Simulation summary

r2SCAN run on CuBS2 (space group I-42d), at 600 K finished: lattice thermal conductivity along the a axis = 4.9 W/(m K), LTC along the b-axis = 4.9 W/(m K), lattice thermal conductivity along the c axis = 5.6 W/(m K)
r2SCAN+U run on NiCo₂SiO₄ (space group Cm, No. 8), at 600 K finished: lattice thermal conductivity = 3.8 W/(m K), isotopically pure lattice thermal conductivity = 3.9 W/(m K), κ_lat (grain size 100 nm) = 3.1 W/(m K), phonon thermal diffusivity Dph = 1.2 mm²/s, ρc_v = 3.34 MJ/(m³ K), mode-heat-capacity-weighted average anharmonic linewidth as a percentage of frequency = 4.6
r2SCAN run on TiTe₃O₈ (titanium tellurite) (space group Ia3̄, No. 206), at 300 K finished: lattice thermal conductivity = 1.3 W/(m K), isotopically pure lattice thermal conductivity = 1.4 W/(m K), κ_lat (grain size 100 nm) = 1.2 W/(m K), phonon thermal diffusivity Dph = 0.57 mm²/s, ρc_v = 2.28 MJ/(m³ K), mode-heat-capacity-weighted average anharmonic linewidth as a percentage of frequency = 6.4
r2SCAN run on alpha-PbO2-type tin(IV) oxide, at 300 K finished: lattice thermal conductivity along the a axis = 27 W/(m K), LTC along the b-axis = 25 W/(m K), lattice thermal conductivity along the c axis = 31 W/(m K); vs measured: SnO2 (P42/mnm): thermal conductivity 98 W/(m K) (along c, 300 K); SnO2 (rutile, P42/mnm): thermal conductivity 55 W/(m K) (in the basal plane)
r2SCAN run on lithium niobite (LiNbO₂), at 600 K finished: lattice thermal conductivity along the a axis = 12 W/(m K), LTC along the b-axis = 12 W/(m K), lattice thermal conductivity along the c axis = 2.5 W/(m K)
r2SCAN run on LiMg₂ReN₄ (space group Pmn2₁, No. 31), at 600 K finished: lattice thermal conductivity = 7.2 W/(m K), isotopically pure lattice thermal conductivity = 7.2 W/(m K), κ_lat (grain size 100 nm) = 5.1 W/(m K), phonon thermal diffusivity Dph = 2.4 mm²/s, ρc_v = 2.95 MJ/(m³ K), mode-heat-capacity-weighted average anharmonic linewidth as a percentage of frequency = 2.9
r2SCAN run on kyawthuite (bismuth antimonate), at 300 K finished: lattice thermal conductivity = 4.6 W/(m K), isotopically pure lattice thermal conductivity = 4.7 W/(m K), κ_lat (grain size 100 nm) = 3.1 W/(m K), phonon thermal diffusivity Dph = 1.9 mm²/s, ρc_v = 2.40 MJ/(m³ K), mode-heat-capacity-weighted average anharmonic linewidth as a percentage of frequency = 1.9
r2SCAN run on CaWO₄ (calcium wolframate) (space group I4₁/a, No. 88), at 300 K finished: lattice thermal conductivity along the a axis = 2.9 W/(m K), LTC along the b-axis = 2.9 W/(m K), lattice thermal conductivity along the c axis = 2.7 W/(m K); vs measured: thermal conductivity 4.6 W/(m K) (single crystal)